Simulation summary

CPb5Tl2Zr2 (P-3m1, No. 164) / r2SCAN, from the optical spectrum / Drude plasma frequency 5.54 eV
1T-S2Ta (P-3m1, No. 164) / r2SCAN, from the optical spectrum / Drude plasma frequency 4.79 eV [lab value: S2Ta (P63/mmc): plasma energy 2.98 eV (roughly, in the basal plane, from the integrated optical conductivity, on a single crystal)]